compound	space group	case	method	remark	magnetic moment per atom [μ_B/atom]	observed
Ce2CdN2Se2	P42/nmc	-	HSE06	-	0.00	-
Sc5Se4	I4/m	-	r²SCAN	-	0.00	-
tsumoite (bismuth monotelluride)	-	-	rev-vdW-DF2	-	0.00	-
Ni5Rh2Zn	Fmmm	-	r²SCAN	-	0.62	-
Ti4Cr2C3P3	C2/c	-	r²SCAN	-	0.00	-
CaYCo	C2/m	-	r²SCAN	-	0.00	-
C12H12CoN10O2S2	P21/c	-	r²SCAN+rVV10	-	0.08	-
CaTa8C8	Cmmm	-	r²SCAN	-	0.00	-
ZrCo5	F-43m	under uniaxial strain of -1.2% in the [111] direction	LDA	-	0.98	-
Mo2Co3Cu	R-3m	-	AM05	-	0.30	-
CaGdTl2	P4/mmm	-	r²SCAN	-	0.00	-
Ba3Bi5	Fdd2	-	r²SCAN+rVV10	-	0.00	-
Ti3WN6	C2/m	-	r²SCAN	-	0.00	-
TiAgF6	P-1	+1% biaxial strain in the (001) plane	PBEsol	-	0.12	-
ScW2Mn9	C2	-	r²SCAN	-	0.00	-
LiZnGaSe3	Cm	-	r²SCAN+rVV10	-	0.00	-
Ni9CdIn2	P-3m1	lattice parameters set to Pt9CdIn2 values	LDA	-	0.25	-
Ti5VRh4	P4/mmm	-	r²SCAN	-	0.00	-
CrSbSe3	P21/m	-	r²SCAN+rVV10	-	0.60	CrSbSe3 (Pnma): net moment 0.6 μB/atom (at 1.8 K, by magnetometry, on a polycrystal)
Pr2CoCu3B4	C222	-	HSE12s	-	0.55	-
Nb2VAu9	P-3m1	-	r²SCAN+D3(BJ)-ATM	-	0.73	-
Rb4Ce3BiS8	R-3m	-	r²SCAN+rVV10	-	0.06	-
L10 iron platinum	-	-	LDA	-	1.63	net moment 1.7 μB/atom
SnVO2	C2/m	-	r²SCAN+U	the magnetic order is undecided	0.00	-